First-principles data

Formula, Space group, System, Theory, Remark, Cell volume per atom [Å³/atom], observed
hexagonal As2CoZr6, #189, -, DFT-r2SCAN, -, 19.4, -
rock salt BaTe, #225, -, DFT-r2SCAN, -, 44.0, volume = 42.62 Å³/atom (diffraction)
tetragonal ordered Zr0.5Ti0.5C, #123, 1 + 1 superlattice, DFT-r2SCAN, -, 11.7, -
monoclinic ordered Sn0.5Si0.5O2, #4, -, BLYP, doubtful: it relaxed to a cell whose proportions differ from the given one's by over 8%, 15.9, -
MgAgBi, F-43m, -, DFT-PBEsol, -, 24.3, -
tetragonal Mg2Te3Zn, #119, -, LAK, -, 33.2, -
orthorhombic AsGeNaO5, #33, -, DFT-r2SCAN, -, 12.6, -
hexagonal Hf5Pd3, #193, -, DFT-r2SCAN, -, 19.3, -
cubic Li2O, #225, -, WC, -, 8.3, volume = 8.26 Å³/atom (diffraction)
rhombohedral BSe3Zr4, #160, -, DFT-r2SCAN, -, 18.9, -
CsClF4, Cmmm, -, DFT-HSE06, -, 20.9, -
BaSrTiTcO6, F-43m, -, DFT-r2SCAN, -, 12.6, -